{"formula": "CuPt-ordered In0.5Al0.5P", "xc": "GGA-PBEsol", "mean atomic volume [Å³ per atom]": 22.8}
{"formula": "Cs2Bi8Se13", "sg": "No. 11", "lab value": "volume = 30.72 Å³/atom (diffraction)", "xc": "r2SCAN+rVV10", "mean atomic volume [Å³ per atom]": 31.1}